rhombohedral Ag3TiF7 (space group R3m, rhombohedral); r2SCAN; constant-volume heat capacity (Cv, 50 K): 74 J/(mol K); constant-volume heat capacity (Cv, 100 K): 138 J/(mol K); constant-volume heat capacity (Cv, 200 K): 209 J/(mol K); constant-volume heat capacity (Cv, 298 K): 240 J/(mol K); constant-volume heat capacity (Cv, 600 K): 264 J/(mol K); constant-volume heat capacity (Cv, 1000 K): 271 J/(mol K)
trigonal Ca2Bi2Se5 (space group P-3m1, trigonal); r2SCAN+rVV10; constant-volume heat capacity (Cv, 50 K): 94.5 J/(mol K); constant-volume heat capacity (Cv, 100 K): 169.2 J/(mol K); constant-volume heat capacity (Cv, 200 K): 207.9 J/(mol K); constant-volume heat capacity (Cv, 298 K): 216.9 J/(mol K); constant-volume heat capacity (Cv, 600 K): 222.3 J/(mol K); constant-volume heat capacity (Cv, 1000 K): 224.1 J/(mol K)
cubic Ba6Mg23 (space group Fm-3m, cubic); r2SCAN; constant-volume heat capacity (Cv, 50 K): 244 J/(mol K); constant-volume heat capacity (Cv, 100 K): 502 J/(mol K); constant-volume heat capacity (Cv, 200 K): 655 J/(mol K); constant-volume heat capacity (Cv, 298 K): 690 J/(mol K); constant-volume heat capacity (Cv, 600 K): 716 J/(mol K); constant-volume heat capacity (Cv, 1000 K): 719 J/(mol K)
BaCoRuO6 (space group P312); r2SCAN+U; constant-volume heat capacity (Cv, 50 K): 32.4 J/(mol K); constant-volume heat capacity (Cv, 100 K): 68.4 J/(mol K); constant-volume heat capacity (Cv, 200 K): 129.6 J/(mol K); constant-volume heat capacity (Cv, 298 K): 166.5 J/(mol K); constant-volume heat capacity (Cv, 600 K): 206.1 J/(mol K); constant-volume heat capacity (Cv, 1000 K): 217.8 J/(mol K)
monoclinic BaMg3(P2O7)2 (space group P2_1/c, monoclinic); r2SCAN; constant-volume heat capacity (Cv, 50 K): 44 J/(mol K); constant-volume heat capacity (Cv, 100 K): 132 J/(mol K); constant-volume heat capacity (Cv, 200 K): 271 J/(mol K); constant-volume heat capacity (Cv, 298 K): 354 J/(mol K); constant-volume heat capacity (Cv, 600 K): 473 J/(mol K); constant-volume heat capacity (Cv, 1000 K): 517 J/(mol K)
orthorhombic SrGa2Te2Se2 (space group Cccm, orthorhombic); r2SCAN+rVV10; constant-volume heat capacity (Cv, 50 K): 76.3 J/(mol K); constant-volume heat capacity (Cv, 100 K): 128.8 J/(mol K); constant-volume heat capacity (Cv, 200 K): 159.6 J/(mol K); constant-volume heat capacity (Cv, 298 K): 167.3 J/(mol K); constant-volume heat capacity (Cv, 600 K): 172.9 J/(mol K); constant-volume heat capacity (Cv, 1000 K): 174.3 J/(mol K)
xenotime holmium orthophosphate (HoPO4); r2SCAN; constant-volume heat capacity (Cv, 50 K): 13.2 J/(mol K); constant-volume heat capacity (Cv, 100 K): 40.2 J/(mol K); constant-volume heat capacity (Cv, 200 K): 76.8 J/(mol K); constant-volume heat capacity (Cv, 298 K): 99.0 J/(mol K); constant-volume heat capacity (Cv, 600 K): 129.6 J/(mol K); constant-volume heat capacity (Cv, 1000 K): 141.6 J/(mol K); vs experimental value: heat capacity = 102.1 J/(mol K) (298.15 K, fit to adiabatic and scanning calorimetry)
hexagonal Cs3Rh2F9 (space group P6_3/mmc, hexagonal); r2SCAN; constant-volume heat capacity (Cv, 50 K): 111 J/(mol K); constant-volume heat capacity (Cv, 100 K): 186 J/(mol K); constant-volume heat capacity (Cv, 200 K): 266 J/(mol K); constant-volume heat capacity (Cv, 298 K): 302 J/(mol K); constant-volume heat capacity (Cv, 600 K): 336 J/(mol K); constant-volume heat capacity (Cv, 1000 K): 344 J/(mol K)
tetragonal Ba2InO3F (space group P4/nmm, tetragonal); r2SCAN; constant-volume heat capacity (Cv, 50 K): 49.0 J/(mol K); constant-volume heat capacity (Cv, 100 K): 96.6 J/(mol K); constant-volume heat capacity (Cv, 200 K): 137.9 J/(mol K); constant-volume heat capacity (Cv, 298 K): 154.0 J/(mol K); constant-volume heat capacity (Cv, 600 K): 168.7 J/(mol K); constant-volume heat capacity (Cv, 1000 K): 172.2 J/(mol K)
Nd2O2Se (space group P-3m1); r2SCAN; constant-volume heat capacity (Cv, 50 K): 27.0 J/(mol K); constant-volume heat capacity (Cv, 100 K): 61.5 J/(mol K); constant-volume heat capacity (Cv, 200 K): 96.0 J/(mol K); constant-volume heat capacity (Cv, 298 K): 109.5 J/(mol K); constant-volume heat capacity (Cv, 600 K): 120.5 J/(mol K); constant-volume heat capacity (Cv, 1000 K): 123.0 J/(mol K)
o-MgB12C2; r2SCAN; constant-volume heat capacity (Cv, 50 K): 3 J/(mol K); constant-volume heat capacity (Cv, 100 K): 21 J/(mol K); constant-volume heat capacity (Cv, 200 K): 86 J/(mol K); constant-volume heat capacity (Cv, 298 K): 160 J/(mol K); constant-volume heat capacity (Cv, 600 K): 290 J/(mol K); constant-volume heat capacity (Cv, 1000 K): 340 J/(mol K)
orthorhombic CoSiO3 (cobalt metasilicate) (space group Pbca, orthorhombic); r2SCAN+U; constant-volume heat capacity (Cv, 50 K): 9.0 J/(mol K); constant-volume heat capacity (Cv, 100 K): 30.5 J/(mol K); constant-volume heat capacity (Cv, 200 K): 64.0 J/(mol K); constant-volume heat capacity (Cv, 298 K): 83.5 J/(mol K); constant-volume heat capacity (Cv, 600 K): 109.5 J/(mol K); constant-volume heat capacity (Cv, 1000 K): 118.5 J/(mol K)
monoclinic ordered ZrTe0.5S1.5 (space group C2/m, monoclinic); r2SCAN+rVV10; constant-volume heat capacity (Cv, 50 K): 18.9 J/(mol K); constant-volume heat capacity (Cv, 100 K): 42.0 J/(mol K); constant-volume heat capacity (Cv, 200 K): 62.7 J/(mol K); constant-volume heat capacity (Cv, 298 K): 69.0 J/(mol K); constant-volume heat capacity (Cv, 600 K): 73.2 J/(mol K); constant-volume heat capacity (Cv, 1000 K): 74.4 J/(mol K)
orthorhombic ordered Ba1.5Sr0.5Sn (space group Ibam, orthorhombic); r2SCAN; constant-volume heat capacity (Cv, 50 K): 50.7 J/(mol K); constant-volume heat capacity (Cv, 100 K): 66.9 J/(mol K); constant-volume heat capacity (Cv, 200 K): 72.6 J/(mol K); constant-volume heat capacity (Cv, 298 K): 73.8 J/(mol K); constant-volume heat capacity (Cv, 600 K): 74.7 J/(mol K); constant-volume heat capacity (Cv, 1000 K): 74.7 J/(mol K)
trigonal AgPd2S3 (space group P-3m1, trigonal); r2SCAN; constant-volume heat capacity (Cv, 50 K): 40.8 J/(mol K); constant-volume heat capacity (Cv, 100 K): 81.6 J/(mol K); constant-volume heat capacity (Cv, 200 K): 123.0 J/(mol K); constant-volume heat capacity (Cv, 298 K): 136.2 J/(mol K); constant-volume heat capacity (Cv, 600 K): 146.4 J/(mol K); constant-volume heat capacity (Cv, 1000 K): 148.2 J/(mol K)
orthorhombic ZrGeTeSe3 (space group Cmc2_1, orthorhombic); r2SCAN+rVV10; constant-volume heat capacity (Cv, 50 K): 51.6 J/(mol K); constant-volume heat capacity (Cv, 100 K): 102.6 J/(mol K); constant-volume heat capacity (Cv, 200 K): 134.4 J/(mol K); constant-volume heat capacity (Cv, 298 K): 142.2 J/(mol K); constant-volume heat capacity (Cv, 600 K): 147.6 J/(mol K); constant-volume heat capacity (Cv, 1000 K): 148.8 J/(mol K)
Ca3IrO6 (space group R-3); r2SCAN; constant-volume heat capacity (Cv, 50 K): 23 J/(mol K); constant-volume heat capacity (Cv, 100 K): 76 J/(mol K); constant-volume heat capacity (Cv, 200 K): 156 J/(mol K); constant-volume heat capacity (Cv, 298 K): 195 J/(mol K); constant-volume heat capacity (Cv, 600 K): 233 J/(mol K); constant-volume heat capacity (Cv, 1000 K): 243 J/(mol K)
SrRu4Sb12 (space group Im-3); r2SCAN; constant-volume heat capacity (Cv, 50 K): 155 J/(mol K); constant-volume heat capacity (Cv, 100 K): 306 J/(mol K); constant-volume heat capacity (Cv, 200 K): 388 J/(mol K); constant-volume heat capacity (Cv, 298 K): 408 J/(mol K); constant-volume heat capacity (Cv, 600 K): 420 J/(mol K); constant-volume heat capacity (Cv, 1000 K): 423 J/(mol K)
trigonal Ba2CaO3 (space group P-3m1, trigonal); r2SCAN; constant-volume heat capacity (Cv, 50 K): 39.6 J/(mol K); constant-volume heat capacity (Cv, 100 K): 86.4 J/(mol K); constant-volume heat capacity (Cv, 200 K): 125.4 J/(mol K); constant-volume heat capacity (Cv, 298 K): 137.4 J/(mol K); constant-volume heat capacity (Cv, 600 K): 146.4 J/(mol K); constant-volume heat capacity (Cv, 1000 K): 148.2 J/(mol K)
clinopyroxene SrCoGe2O6; r2SCAN+U; constant-volume heat capacity (Cv, 50 K): 29 J/(mol K); constant-volume heat capacity (Cv, 100 K): 83 J/(mol K); constant-volume heat capacity (Cv, 200 K): 152 J/(mol K); constant-volume heat capacity (Cv, 298 K): 189 J/(mol K); constant-volume heat capacity (Cv, 600 K): 229 J/(mol K); constant-volume heat capacity (Cv, 1000 K): 242 J/(mol K)
tetragonal La2CuZnAs2O2 (space group P-4m2, tetragonal); r2SCAN; constant-volume heat capacity (Cv, 50 K): 59.2 J/(mol K); constant-volume heat capacity (Cv, 100 K): 118.4 J/(mol K); constant-volume heat capacity (Cv, 200 K): 165.6 J/(mol K); constant-volume heat capacity (Cv, 298 K): 181.6 J/(mol K); constant-volume heat capacity (Cv, 600 K): 194.4 J/(mol K); constant-volume heat capacity (Cv, 1000 K): 197.6 J/(mol K)
SrCaTi2O6 (space group Pmc21); r2SCAN; constant-volume heat capacity (Cv, 50 K): 27 J/(mol K); constant-volume heat capacity (Cv, 100 K): 83 J/(mol K); constant-volume heat capacity (Cv, 200 K): 159 J/(mol K); constant-volume heat capacity (Cv, 298 K): 197 J/(mol K); constant-volume heat capacity (Cv, 600 K): 233 J/(mol K); constant-volume heat capacity (Cv, 1000 K): 243 J/(mol K)
orthorhombic YbCu2 (space group Imma, orthorhombic); r2SCAN; constant-volume heat capacity (Cv, 50 K): 33.0 J/(mol K); constant-volume heat capacity (Cv, 100 K): 58.2 J/(mol K); constant-volume heat capacity (Cv, 200 K): 69.9 J/(mol K); constant-volume heat capacity (Cv, 298 K): 72.6 J/(mol K); constant-volume heat capacity (Cv, 600 K): 74.4 J/(mol K); constant-volume heat capacity (Cv, 1000 K): 74.7 J/(mol K)
LiMg2ReN4 (space group Pmn21); r2SCAN; constant-volume heat capacity (Cv, 50 K): 15.2 J/(mol K); constant-volume heat capacity (Cv, 100 K): 48.0 J/(mol K); constant-volume heat capacity (Cv, 200 K): 106.4 J/(mol K); constant-volume heat capacity (Cv, 298 K): 140.0 J/(mol K); constant-volume heat capacity (Cv, 600 K): 179.2 J/(mol K); constant-volume heat capacity (Cv, 1000 K): 192.0 J/(mol K)
orthorhombic CsHoZnSe3 (space group Cmcm, orthorhombic); r2SCAN+rVV10; constant-volume heat capacity (Cv, 50 K): 68.4 J/(mol K); constant-volume heat capacity (Cv, 100 K): 114.6 J/(mol K); constant-volume heat capacity (Cv, 200 K): 139.2 J/(mol K); constant-volume heat capacity (Cv, 298 K): 144.6 J/(mol K); constant-volume heat capacity (Cv, 600 K): 148.2 J/(mol K); constant-volume heat capacity (Cv, 1000 K): 149.4 J/(mol K)
rhombohedral Ag3CuF8 (space group R-3m, rhombohedral); r2SCAN; constant-volume heat capacity (Cv, 50 K): 64 J/(mol K); constant-volume heat capacity (Cv, 100 K): 146 J/(mol K); constant-volume heat capacity (Cv, 200 K): 234 J/(mol K); constant-volume heat capacity (Cv, 298 K): 265 J/(mol K); constant-volume heat capacity (Cv, 600 K): 290 J/(mol K); constant-volume heat capacity (Cv, 1000 K): 296 J/(mol K)
tetragonal KNaSmTaO5 (space group P4/nmm, tetragonal); r2SCAN; constant-volume heat capacity (Cv, 50 K): 40.5 J/(mol K); constant-volume heat capacity (Cv, 100 K): 92.7 J/(mol K); constant-volume heat capacity (Cv, 200 K): 152.1 J/(mol K); constant-volume heat capacity (Cv, 298 K): 180.9 J/(mol K); constant-volume heat capacity (Cv, 600 K): 210.6 J/(mol K); constant-volume heat capacity (Cv, 1000 K): 219.6 J/(mol K)
monoclinic SrMo2O2(P2O7)2 (space group P2_1/c, monoclinic); r2SCAN+U; constant-volume heat capacity (Cv, 50 K): 60 J/(mol K); constant-volume heat capacity (Cv, 100 K): 156 J/(mol K); constant-volume heat capacity (Cv, 200 K): 290 J/(mol K); constant-volume heat capacity (Cv, 298 K): 373 J/(mol K); constant-volume heat capacity (Cv, 600 K): 492 J/(mol K); constant-volume heat capacity (Cv, 1000 K): 540 J/(mol K)
antifluorite magnesium germanide (Mg2Ge); r2SCAN; constant-volume heat capacity (Cv, 50 K): 13.8 J/(mol K); constant-volume heat capacity (Cv, 100 K): 40.8 J/(mol K); constant-volume heat capacity (Cv, 200 K): 63.0 J/(mol K); constant-volume heat capacity (Cv, 298 K): 69.0 J/(mol K); constant-volume heat capacity (Cv, 600 K): 73.2 J/(mol K); constant-volume heat capacity (Cv, 1000 K): 74.4 J/(mol K); vs experimental value: heat capacity = 16.62 cal/(mol K) (298 K)
Ba4Au2AsP (space group P2/m); r2SCAN+rVV10; constant-volume heat capacity (Cv, 50 K): 123.2 J/(mol K); constant-volume heat capacity (Cv, 100 K): 170.4 J/(mol K); constant-volume heat capacity (Cv, 200 K): 191.2 J/(mol K); constant-volume heat capacity (Cv, 298 K): 196.0 J/(mol K); constant-volume heat capacity (Cv, 600 K): 198.4 J/(mol K); constant-volume heat capacity (Cv, 1000 K): 199.2 J/(mol K)
monoclinic erbium oxyhydroxide (ErO(OH)); r2SCAN; constant-volume heat capacity (Cv, 50 K): 10.8 J/(mol K); constant-volume heat capacity (Cv, 100 K): 28.8 J/(mol K); constant-volume heat capacity (Cv, 200 K): 56.0 J/(mol K); constant-volume heat capacity (Cv, 298 K): 70.4 J/(mol K); constant-volume heat capacity (Cv, 600 K): 84.8 J/(mol K); constant-volume heat capacity (Cv, 1000 K): 90.0 J/(mol K)
NaAgZr2F11 (space group P-1); r2SCAN; constant-volume heat capacity (Cv, 50 K): 87 J/(mol K); constant-volume heat capacity (Cv, 100 K): 178 J/(mol K); constant-volume heat capacity (Cv, 200 K): 276 J/(mol K); constant-volume heat capacity (Cv, 298 K): 320 J/(mol K); constant-volume heat capacity (Cv, 600 K): 358 J/(mol K); constant-volume heat capacity (Cv, 1000 K): 368 J/(mol K)